First-principles data

Compound & Symmetry & Case & Method & Remark & Mean atomic volume [Å3/atom] & expt. \\
\hline
CrB-type BTa & - & - & r²SCAN & - & 11.2 & volume = 11.21 Å³/atom (diffraction) \\
CoO$_{2}$Tl & R$\bar{3}$m & - & r²SCAN+U & - & 12.0 & - \\
LaPtSi$_{2}$ & Immm & - & r²SCAN & - & 19.6 & - \\
CeRu2Al & Fm-3m & - & r²SCAN & - & 16.7 & - \\
MgTe$_{3}$Zn$_{2}$ & I$\bar{4}$m2 & - & PBE+D3 & - & 30.5 & - \\
CaHPd$_{3}$ & Pm$\bar{3}$m & - & r²SCAN & - & 14.1 & - \\
BaNa$_{2}$O$_{7}$Ta$_{2}$ & I4mm & - & r²SCAN & - & 13.9 & - \\
KN$_{2}$Nb$_{3}$O$_{4}$ & Cm & without spin polarization & r²SCAN+rVV10 & - & 16.4 & - \\
Cu$_{3}$Pt & Pm$\bar{3}$m & - & LDA & doubtful: the cell isn't fully relaxed & 12.0 & - \\
InLa$_{3}$ & P6$_{3}$/mmc & - & r²SCAN & - & 33.0 & InLa3 (Pm-3m): volume = 32.88 Å³/atom (diffraction) \\
ThZrTe6 & Pm & - & r²SCAN+rVV10 & - & 32.9 & - \\
GaO$_{4}$P & C222$_{1}$ & - & r²SCAN+rVV10 & - & 13.2 & volume = 13.89 Å³/atom (diffraction) \\